According to r²SCAN, La5ZnGa2 [#140] has an E_above_hull of 41 meV/atom, an energy of cohesion of 3.77 eV per atom, a DOS at the Fermi level of 0.91 per eV per atom, a band value of the electronic specific heat coefficient of 17.20 mJ/(mol K²) and a density ρ of 6.23 g/cc.

According to PBEsol+DMFT, VFe3 [#139] has an electronic specific heat coefficient Cel/T of 71.40 mJ/(mol K²).

At the r²SCAN level, La2PtGe [#11] shows an E_above_hull of 36 meV/atom, an energy of cohesion of 5.45 eV per atom, a DOS at the Fermi level of 0.31 per eV per atom, a band value of the electronic specific heat coefficient of 2.88 mJ/(mol K²), a density ρ of 8.46 g/cc and a formation energy with SOC of -1.078 eV per atom.

At the r²SCAN level, LaIr2In5 [Immm] shows an E_above_hull of 42 meV/atom, an energy of cohesion of 4.23 eV per atom, a DOS at the Fermi level of 0.45 per eV per atom, a band value of the electronic specific heat coefficient of 8.56 mJ/(mol K²), a density ρ of 10.07 g/cc and a formation energy with SOC of -0.452 eV per atom.

According to PBEsol+DMFT, MoVTe4 [#187] has an electronic specific heat coefficient Cel/T of 19.398 mJ/(mol K²).

According to PBEsol+DMFT, the (100) facet of CoNi4 [#12] (7.1 Å film) has an electronic specific heat coefficient Cel/T of 135.80 mJ/(mol K²).

At the r²SCAN level, ZrV2Mo [Immm] shows an E_above_hull of 171 meV/atom, an energy of cohesion of 5.08 eV per atom, a DOS at the Fermi level of 1.04 per eV per atom, a band value of the electronic specific heat coefficient of 9.80 mJ/(mol K²) and a density ρ of 7.18 g/cc.

According to r2SCAN+rVV10, beta-KBiP2Se6 has a vibrational contribution to the entropy at 50 K of 70 J/(mol K), a vibrational contribution to the entropy at 100 K of 164 J/(mol K), a vibrational contribution to the entropy at 200 K of 297 J/(mol K), a vibrational contribution to the entropy at 298 K of 385 J/(mol K), a vibrational contribution to the entropy at 600 K of 552 J/(mol K) and a vibrational contribution to the entropy at 1000 K of 678 J/(mol K).

According to r2SCAN+rVV10, InAsS [#11] has an E_above_hull of 47 meV/atom, an energy of cohesion of 3.39 eV per atom, a DOS at the Fermi level of 0.06 per eV per atom, a band value of the electronic specific heat coefficient of 0.42 mJ/(mol K²) and a density ρ of 5.65 g/cc.

At the PBEsol+DMFT level, VMn2Ga [#123] shows an electronic specific heat coefficient Cel/T of 69.00 mJ/(mol K²).

According to r2SCAN+U, potassium hexafluorouranate(IV) (K2UF6) [#189] has a vibrational contribution to the entropy at 50 K of 21.6 J/(mol K), a vibrational contribution to the entropy at 100 K of 74.7 J/(mol K), a vibrational contribution to the entropy at 200 K of 176.4 J/(mol K), a vibrational contribution to the entropy at 298 K of 252.9 J/(mol K), a vibrational contribution to the entropy at 600 K of 400.5 J/(mol K) and a vibrational contribution to the entropy at 1000 K of 513.0 J/(mol K).

At the r²SCAN level, Mg2Ga7Al2 [#2] shows an E_above_hull of 121 meV/atom, an energy of cohesion of 2.74 eV per atom, a DOS at the Fermi level of 0.35 per eV per atom, a band value of the electronic specific heat coefficient of 9.1 mJ/(mol K²) and a density ρ of 4.68 g/cc.

According to r2SCAN+rVV10, a-Si0.68Mg0.32OxNy (N/(N+O) = 0.48) (remark: a learned potential made the glass) has a phonon entropy at 300 K of 1.54 k_B per atom and a phonon zero-point energy of 99.2 meV/atom.

At the r²SCAN level, YCo3Si2 [P6/mmm] shows an E_above_hull of 46 meV/atom, an energy of cohesion of 5.19 eV per atom, a DOS at the Fermi level of 0.40 per eV per atom, a band value of the electronic specific heat coefficient of 5.64 mJ/(mol K²) and a density ρ of 6.67 g/cc.

According to r²SCAN, ScV5Si5 [#12] has an E_above_hull of 20 meV/atom, an energy of cohesion of 5.25 eV per atom, a DOS at the Fermi level of 0.53 per eV per atom, a band value of the electronic specific heat coefficient of 13.8 mJ/(mol K²) and a density ρ of 4.88 g/cc.

At the r²SCAN level, LaPd4P2 [#136] shows an E_above_hull of 56 meV/atom, an energy of cohesion of 4.77 eV per atom, a DOS at the Fermi level of 0.81 per eV per atom, a band value of the electronic specific heat coefficient of 13.37 mJ/(mol K²) and a density ρ of 8.88 g/cc.

According to r²SCAN, TiMnNiAl [#216] has a heat capacity at constant volume (50 K) of 7.2 J/(mol K), a heat capacity at constant volume (100 K) of 37.6 J/(mol K), a heat capacity at constant volume (200 K) of 74.8 J/(mol K), a heat capacity at constant volume (298 K) of 87.2 J/(mol K), a heat capacity at constant volume (600 K) of 96.4 J/(mol K) and a heat capacity at constant volume (1000 K) of 98.4 J/(mol K).

At the r²SCAN level, Ta5Ga3B [#193] shows an E_above_hull of 0.0 meV/atom, an energy of cohesion of 6.55 eV per atom, a DOS at the Fermi level of 0.24 per eV per atom, a band value of the electronic specific heat coefficient of 5.13 mJ/(mol K²), a density ρ of 13.59 g/cc and a formation energy with SOC of -0.506 eV per atom.

At the r²SCAN level, Ni2In3 with Cu substituted for 1 of the 8 Ni atoms and Sb for 4 of the 12 In atoms (remark: it fails the test of stability) shows a reaction volume change ΔV/V0 (elements → compound) of -12.2 %, a heat of formation of -0.0688 eV/atom and a signed distance to the convex hull of competing phases (negative if stable) of 0.16 eV/atom.

According to PBEsol+DMFT, HfTiZn2 [Fm-3m] has an electronic specific heat coefficient Cel/T of 2.660 mJ/(mol K²).

At the r²SCAN level, BaIn4 [#12] shows an E_above_hull of 39 meV/atom, an energy of cohesion of 2.80 eV per atom, a DOS at the Fermi level of 0.29 per eV per atom, a band value of the electronic specific heat coefficient of 3.45 mJ/(mol K²) and a density ρ of 6.64 g/cc.

According to r²SCAN, Pd8Zn3As2 [#65] has an E_above_hull of 77 meV/atom, an energy of cohesion of 3.70 eV per atom, a DOS at the Fermi level of 0.24 per eV per atom, a band value of the electronic specific heat coefficient of 7.4 mJ/(mol K²) and a density ρ of 9.78 g/cc.

At the r²SCAN level, CsLi2(OH)3 [#11] shows a heat capacity at constant volume (50 K) of 31.5 J/(mol K), a heat capacity at constant volume (100 K) of 65.7 J/(mol K), a heat capacity at constant volume (200 K) of 117.9 J/(mol K), a heat capacity at constant volume (298 K) of 148.5 J/(mol K), a heat capacity at constant volume (600 K) of 183.6 J/(mol K) and a heat capacity at constant volume (1000 K) of 196.2 J/(mol K).

At the r²SCAN level, Na4Sc3US8 [#166] shows an E_above_hull of 19 meV/atom, an energy of cohesion of 4.78 eV per atom, a DOS at the Fermi level of 0.09 per eV per atom, a band value of the electronic specific heat coefficient of 3.4 mJ/(mol K²), a density ρ of 3.56 g/cc and a formation energy with SOC of -1.931 eV per atom.

According to PBEsol+DMFT, V3Si5C8 [#156] has an electronic specific heat coefficient Cel/T of 23.49 mJ/(mol K²).

According to r²SCAN, Hf3AuC [#221] has an E_above_hull of 105 meV/atom, an energy of cohesion of 6.69 eV per atom, a DOS at the Fermi level of 0.34 per eV per atom, a band value of the electronic specific heat coefficient of 4.00 mJ/(mol K²), a density ρ of 14.14 g/cc and a formation energy with SOC of -0.683 eV per atom.

At the r²SCAN level, CaY2O4 [#63] shows a vibrational contribution to the entropy at 50 K of 9.1 J/(mol K), a vibrational contribution to the entropy at 100 K of 35.0 J/(mol K), a vibrational contribution to the entropy at 200 K of 97.3 J/(mol K), a vibrational contribution to the entropy at 298 K of 149.8 J/(mol K), a vibrational contribution to the entropy at 600 K of 259.7 J/(mol K) and a vibrational contribution to the entropy at 1000 K of 346.5 J/(mol K).

At the r²SCAN level, Ba2LaAg5S6 [#12] shows a vibrational contribution to the entropy at 50 K of 99 J/(mol K), a vibrational contribution to the entropy at 100 K of 239 J/(mol K), a vibrational contribution to the entropy at 200 K of 438 J/(mol K), a vibrational contribution to the entropy at 298 K of 568 J/(mol K), a vibrational contribution to the entropy at 600 K of 806 J/(mol K) and a vibrational contribution to the entropy at 1000 K of 983 J/(mol K).

Experiment gives FeTe2 (Pnnm) a heat capacity of 73.89 J/(mol K) (302.2 K) and a standard entropy of 100 J/(mol K) (298.15 K, evaluated compilation). According to r²SCAN, marcasite FeTe2 [Pnnm] has a wavenumber of the lowest-lying optical phonon at the Brillouin zone centre (negative if imaginary) of 116.4 cm-1, an isotropically averaged linear thermal expansion coefficient (TEC) at 300 K of 9.582 ×10⁻⁶ K⁻¹, a mode-averaged Grüneisen parameter at T = 300 K of 1.530, an isobaric heat capacity Cp at T = 300 K of 71.10 J/(mol K) and a standard entropy at 298.15 K of 94.44 J/(mol K).

At the r2SCAN+rVV10 level, a-As39Te61 (remark: a learned potential made the glass) shows a phonon entropy at 300 K of 5.69 k_B per atom and a phonon zero-point energy of 20.3 meV/atom.

According to r²SCAN, Lu3Ir [#62] has an E_above_hull of 0.0 meV/atom, an energy of cohesion of 5.69 eV per atom, a DOS at the Fermi level of 0.66 per eV per atom, a band value of the electronic specific heat coefficient of 6.28 mJ/(mol K²), a density ρ of 12.15 g/cc and a formation energy with SOC of -0.663 eV per atom.

At the PBEsol+DMFT level, Ti4CoCu [#123] (on the lattice of Ti4CoAg) shows an electronic specific heat coefficient Cel/T of 15.048 mJ/(mol K²).